## RbFeF4 [Pbcm]
r²SCAN+U results
Bader partial charge averaged over Rb sites: 0.92 e
Bader partial charge averaged over Fe sites: 2.15 e
Bader partial charge averaged over F sites: -0.77 e

## HfPt9Sn2 [P4/mmm]
r2SCAN results
Bader partial charge averaged over Hf sites: 2.02 e
Bader partial charge averaged over Pt sites: -0.49 e
Bader partial charge averaged over Sn sites: 1.21 e

## Sc4Li3Zn [P4/mmm]
MACE-MPA-0 (machine-learned potential) results
volume per atom: 20 Å³ per atom

## TiVO4 [Pmc2_1], -0.75% biaxial strain in the (001) plane
MS2 results
calculated energy gap: 0.2 eV

## Ba3Sb2P4 [P2_1/c]
r2SCAN results
formation energy per atom: -0.9 eV per atom

## ScIrAg6 [Fm-3m]
PET-MAD-S 1.6 (machine-learned potential) results
remark: without LO-TO splitting
maximum zone-center phonon frequency (no LO-TO splitting): 211 cm^-1

## LaCuOTe [P4/nmm]
SCAN results
formation energy per atom: -2.1 eV per atom

## Hf4Al2CN [P-3m1]
r2SCAN results
bulk modulus B: 154 GPa

## monoclinic ZrO2 [P21/c], F on O's site next to N on O's site
PBE0 results
remark: F_O–N_O(+5) may not be converged
binding energy of the complex (F_O^{•} + N_O^{••••} → (F_O–N_O)^{•••••}, > 0 is attractive): -0.54 eV

## Mg2HgCdS4(101) surface [I-42m]
r2SCAN results
surface formation energy: 0.7 J/m2

## Li2Ta4O11 [R-3c], hole transport
r²SCAN + SOC results
thermoelectric power (TEP) at 300 K with doping of 1e+18 per cubic centimetre: 594 uV/K
thermoelectric power (TEP) at 300 K with doping of 1e+19 per cubic centimetre: 398 uV/K
thermoelectric power (TEP) at 300 K with doping of 1e+20 per cubic centimetre: 221 uV/K
thermoelectric power (TEP) at 300 K with doping of 1e+21 per cubic centimetre: 102 uV/K

## CaEu2AsBr3 [P4/mmm]
r²SCAN+rVV10 results
solar absorptance α_s (opaque): 82 %
luminous transmittance T_lum for a 10 nm thin film: 72 %
hyperbolic window width: 0.00 eV
average interband contribution to Im(ε) in the 800–2500 nm range: 2.7

## In2AlGaSSe3 [Cm]
PET-OMat-S+D3(BJ) (machine-learned potential) results
volume per atom: 26 Å³ per atom

## CuSe2 [Pa-3]
r2SCAN results
volume per atom: 19 Å³ per atom
observed: CuSe2 (Pnnm): volume = 19.43 Å³/atom (diffraction)

## KGdMgSe3 [Cmcm]
r²SCAN+rVV10 results
E(VB) − E(VB−1) in the spin channel of the valence-band maximum: 0.00 eV

## alpha-CF4 [C2/c]
HSE06+D3 results
electron effective mass m*: 0.67 mₑ

## Ca3Ga2Ge3 [Cmcm]
r2SCAN results
ω_p: 2.67 eV
rms electron group velocity at E_F: 4.08 ×10⁵ m/s
figure of merit ρ_0λ: 30.6 ×10⁻¹⁶ Ω m²
minimum plasma energy ħω_p: 1.99 eV
maximum plasma energy ħω_p: 3.03 eV
ρλ product along the best axis: 23.8 ×10⁻¹⁶ Ω m²

## Pb5CdSe6 [C2/m]
optPBE-vdW results
formation energy per atom: -0.6 eV per atom

## HfNb3O6 [R-3], conduction-band electrons
r²SCAN + SOC results
remark: The undoped crystal's own electrons and holes change the coefficient by 10 μV/K or more up to 10¹⁸ per cm³ at 900 K, and the second set's often at heavier doping and lower temperature too. Those values hang on the gap, and on giving electrons and holes the same relaxation time. r2SCAN usually makes a gap too narrow. HSE06 gives these bands a gap of 2.00 eV; The electrons are so heavy that they may hop rather than move in bands, which the calculation assumes
thermoelectric power (TEP) at 900 K with doping of 1e+18 per cubic centimetre: -409 uV/K
thermoelectric power (TEP) at 900 K with doping of 1e+19 per cubic centimetre: -567 uV/K
thermoelectric power (TEP) at 900 K with doping of 1e+20 per cubic centimetre: -374 uV/K
thermoelectric power (TEP) at 900 K with doping of 1e+21 per cubic centimetre: -165 uV/K

## film of NiS (02-21) (R3m) on Nb3S4 (10-10) (P6_3/m)
r²SCAN+rVV10 results
work of separation per unit area: 1.77 J/m2
shortest distance across the interface: 2.19 Å
junction contact potential: 1.77 eV

## Ti3CoN [Pm-3m], double counting: fixed, bands: r2scan, kelvin: 600
r²SCAN+DMFT at 600 K with a fixed double counting, paramagnetic results
paramagnetic DMFT band gap: 0.0 eV
mass renormalisation factor within DMFT: 1.33
linear specific-heat coefficient γ (DMFT, per f.u.): 12.0 mJ/(mol K²)
largest long-lived local moment along one axis in paramagnetic DMFT: 0.34 Bohr magnetons
max. local √⟨m_z²⟩ (DMFT): 1.55 Bohr magnetons

## MgGeP2 [I-42d], +2% biaxial strain in the (100) plane
PBEsol results
frequency of the lowest Γ-point optical mode (negative values denote imaginary frequencies): 99.71 cm^-1

## Zr2Fe12As7 [Pm]
r2SCAN results
maximum ρλ over the transport axes: 63.3 ×10⁻¹⁶ Ω m²
transport spin polarization P_t: -44 %

## TiAuIn2 [P4/mmm]
HSE12s+SOC results
volume per atom: 19 Å³ per atom

## CaCu3Ga2 [P6/mmm]
r2SCAN results
principal EFG component V_zz at the Ca site: 0.41 ×10²¹ V/m²
EFG asymmetry (Ca): 0.00
Ca quadrupolar coupling magnitude: 0.403 MHz
max. NQR freq. (Ca): 0.086 MHz
principal EFG component V_zz at the Cu site: 0.94 ×10²¹ V/m²
EFG asymmetry (Cu): 0.94

## ZrSi [Pnma]
r2SCAN results
volume per atom: 18 Å³ per atom
observed: ZrSi (Cmcm): volume = 17.49 Å³/atom (diffraction)

## La3Ni3Si7 [Amm2]
r2SCAN results
free-carrier plasma energy without interband screening: 2.94 eV
lowest unscreened intraband plasma energy over electric-field directions: 1.56 eV
ħω of the lowest plasmon: 15.55 eV
plasmonic FOM (−Re ε/Im ε) at 633 nm: 0.05
solar absorptance α_s (opaque): 42 %
luminous transmittance T_lum for a 10 nm thin film: 24 %

## MgZnSe2 [P-4m2], Zn vacancy
HSE06 results
zero-phonon line for electron capture in charge state -1: 1.88 eV
lattice relaxation energy for electron capture by the -1 charge state: 0.46 eV
average phonon energy for electron capture in charge state -1: 27 meV
lower bound on the Huang–Rhys factor S for electron capture in charge state -1: 17.3
classical activation energy for non-radiative electron capture by a centre of charge -1: 1.09 eV
free-to-bound emission peak (radiative electron capture, initial q = -1): 1.42 eV

## Rh2Sn [Pnma]
r2SCAN results
rigidity modulus: 67 GPa
Young's modulus: 181 GPa

## FeIr4Al5 [P4/mmm]
r2SCAN results
net spin moment: 0.0 μB per atom

## MnFeCo2 [Imm2]
r2SCAN results
electron occupation of the 3d subshell per manganese atom: 5.8
Mn 3d-band center vs. E_F (occupied states): -2.18 eV
electron occupation of the 3d subshell per iron atom: 6.7
Fe 3d-band center vs. E_F (occupied states): -2.98 eV
electron occupation of the 3d subshell per cobalt atom: 7.8
Co 3d-band center vs. E_F (occupied states): -2.61 eV

## MgRu2Ge2 [P4/mbm], neutral Mg on the Ru site, 30-atom cell
PBEsol results
DOS within ~0.4 eV of E_F: 0.361 states/eV per atom